Simulation summary

Formula  Space group  System  Theory  Remark  Result  measured
orthorhombic V3GeN  Cmcm, orthorhombic  dilute solid solution of silicon  r2SCAN  it replaces Ge  solution enthalpy at the solid solubility limit 0.10 eV; volume difference relative to the pure host -2.0 Å³ per solute atom  -
orthorhombic strontium hexafluorozirconate (SrZrF6)  Cmme, orthorhombic  Zr self-interstitial  r2SCAN with HSE06 band edges  further charges may be stable  number of singly occupied orbitals in the +4 charge state 0.00; number of singly occupied orbitals in the +3 charge state 1; number of singly occupied orbitals in the +2 charge state 0.00; number of singly occupied orbitals in the +1 charge state 1; number of singly occupied orbitals in the 0 charge state 2  -
orthorhombic dibarium silicide (Ba2Si)  Pnma, orthorhombic  Li interstitial  r2SCAN with HSE06 band edges  -  donor level (+/0) above Ev 0.30 eV; donor level (+/0) below Ec 0.00 eV  -
Cs3Pb2F9  P-3m1  -  HSE06  -  calculated SOC-corrected band gap 0.00 eV  -
LaPt2/ZnO(10-10) interface  -  -  r2SCAN with HSE06 band edges  this method failed its lab check  n-type barrier height -0.26 eV; p-type barrier height 2.76 eV  -
Zr4PtAu  P4/mcc  -  r2SCAN  -  shortest Au–Au distance 2.75 Å; shortest Pt–Pt distance 2.75 Å; minimum zirconium–platinum bond distance d_min 2.85 Å  -
monoclinic IrTa2Si2  C2/m, monoclinic  -  r2SCAN  -  5d-projected electron count per Ta site in the occupied bands 4.1; centroid of the occupied Ta 5d PDOS (EF = 0) -2.96 eV; 5d-projected electron count per Ir site in the occupied bands 8.1; centroid of the occupied Ir 5d PDOS (EF = 0) -4.13 eV; 3p-projected electron count per Si site in the occupied bands 2.9; centroid of the occupied Si 3p PDOS (EF = 0) -4.92 eV  -
Pb2ZnS2Se  Cmc21  -0.5% biaxial strain in the (001) plane  GW (G₀W₀@r2SCAN)  -  calculated Eg (direct) 2.119 eV  -
cubic potassium thioantimonate (K3SbS4)  I-43m, cubic  -  r2SCAN+rVV10  -  ηQ(S) 0.00; size of the S NMR quadrupolar coupling CQ 33.8 MHz; highest S NQR frequency 16.9 MHz  -
Bi2Se3(0001) on a BaMg2Sb2(0001) substrate  -  -  r2SCAN+rVV10  -  work per unit area to separate the interface into two free surfaces 0.42 J/m2; shortest nearest-neighbor distance across the interface 2.84 Å; potential step due to the interface dipole 0.43 eV  -
MgGaMoO4  Imma  (001) surface, ending in Ga over Mo2O4, from the bulk band edges  r2SCAN+U  -  surface electron affinity χ 2.8 eV  -
monoclinic NbSBr2  C2, monoclinic  -  rev-vdW-DF2  -  enthalpy of formation -1.1 eV/atom  -
rhombohedral PbY2Te  R-3m, rhombohedral  -  r2SCAN+rVV10  -  rigidity modulus 34 GPa; modulus of elasticity in tension 86 GPa  -
monoclinic RhSbP  P21/c, monoclinic  evaluated at temperature T = 600 K  r2SCAN  -  cubic force at classical thermal amplitudes (% of harmonic) 19; percentage of the inverse lifetime of heat-carrying phonons due to four-phonon collisions 5; percentage of lattice thermal conductivity from wave-like tunnelling 1  -
hexagonal Ta9Co2S6  P-62m, hexagonal  -  r2SCAN + SOC  -  magneto-crystalline anisotropy energy density K_MCA 0.28 MJ/m³; anisotropy energy E_ani 0.26 meV per magnetic atom  -
tetragonal In3AgLa  I4mm, tetragonal  -  HSE06  -  density of electronic states g(E) within roughly 0.2 eV on either side of the Fermi level 0.224 states/eV per atom  -
CaLaCu  Cmcm  -  r2SCAN  -  ⟨V_Bader⟩(Ca) 27.1 Å³; ⟨V_Bader⟩(La) 39.8 Å³; ⟨V_Bader⟩(Cu) 26.2 Å³  -
tetragonal SnHgCuAgS4  I-4, tetragonal  -  r2SCAN  -  Ag-4d N(EF) per eV per Ag atom 0.002; Cu-3d N(EF) per eV per Cu atom 0.008; Hg-5d N(EF) per eV per Hg atom 0.00; Sn-5s N(EF) per eV per Sn atom 0.00; Sn-5p N(EF) per eV per Sn atom 0.00; S-3p N(EF) per eV per S atom 0.003  -
B20 AlPt  -  [110], [001] shear strain component = +1.5%  PBEsol  -  calculated E_gap 0.0 eV  unstrained AlPt (P213): band gap 0 eV (a metal, no gap)
tetragonal NiFe2Hf3  P4/mmm, tetragonal  under uniaxial strain of +2% in the [100] direction  MACE-MPA-0 (machine-learned potential)  -  strain energy Es 3.493 meV per atom; applied uniaxial stress (σ > 0 for tension) 3.573 GPa  -
In5Si  P2/m  -  r2SCAN+D3(BJ)  -  volume per atom 24 Å³ per atom  -
orthorhombic Hf2N2Po  Immm, orthorhombic  -  r2SCAN  -  enthalpy of formation -1.5 eV/atom  -
cubic rubidium hexabromotitanate(IV) (Rb2TiBr6)  Fm-3m, cubic  -  r2SCAN+rVV10  -  first moment of the normalized rubidium partial phonon density of states 57 cm-1; first moment of the normalized titanium partial phonon density of states 218 cm-1; first moment of the normalized bromine partial phonon density of states 101 cm-1  -
hexagonal Lu2TeSeH2  P-6m2, hexagonal  superlattice, 1/1 stacking  LDA  -  C33 195.0 GPa; C44 84.09 GPa; Voigt-Reuss-Hill Poisson ratio ν_VRH 0.185; longitudinal sound speed in the polycrystalline material 4.451 km s⁻¹; shear sound speed (polycrystalline) 2.767 km s⁻¹; elastic-constant Debye temperature TD 362.8 K  -
Ruddlesden-Popper Fe2Sr3O6  I4/mmm, tetragonal  -  r2SCAN  not the ground state  lattice constant a 3.893 Å; lattice parameter c 19.96 Å; D_calc 5.166 g cm⁻³; mean distance to the closest neighbouring atom 2.090 Å; shortest bond length from Fe to its first coordination sphere 1.894 Å; longest Fe bond length in the first coordination shell 1.973 Å  -
CoAl(110)/YF3(001) (β-YF3 structure)  -  -  r2SCAN+rVV10  -  vertical distance across the interface 2.09 Å  -
NbIr  Pnma  -  PBEsol  -  density of electronic states g(E) within roughly 0.4 eV on either side of the Fermi level 0.747 states/eV per atom; isotropic shear modulus μ (Hill approximation) 52.77 GPa; VRH Young's modulus 148.6 GPa; Voigt-Reuss-Hill Poisson ratio ν_VRH 0.408; longitudinal sound speed in the polycrystalline material 4.756 km s⁻¹; shear sound speed (polycrystalline) 1.876 km s⁻¹  NbIr (L1_0, P4/mmm): Young's modulus 268 GPa
monoclinic hafnium triselenide (HfSe3)  P21/m, monoclinic  [100], [010] shear strain component = +1.5%  rVV10  -  lowest Γ-point phonon frequency excluding acoustic modes (imaginary reported as negative) 42.98 cm-1  -
Cs4Rb2BiAs  P-6m2  -  r2SCAN+rVV10  -  electron density-of-states effective mass 0.17 m_0; electron effective density of states (Nc) at 300 K 1.8e+18 per cm³; energy separation between the two lowest conduction bands 1.66 eV; valence-band hole effective mass 1.8 m_0; hole DOS effective mass 3.4 m_0; VB effective density of states at 300 K 1.6e+20 per cm³  -
triclinic C12H20Cl2N2OPt  P-1, triclinic  -  r2SCAN+rVV10  -  splitting of the top two valence bands 0.00 eV  -
TiAl3-type Pd3Ta  -  under uniaxial strain of +1.2% in the [100] direction  r2SCAN  -  lowest Γ-point phonon frequency excluding acoustic modes (imaginary reported as negative) 122.1 cm-1  -
rhombohedral PuHgTl2Cl6  R3, rhombohedral  -  r2SCAN+U  -  energy above the convex hull 153 meV per atom; D_calc 4.69 g cm⁻³  -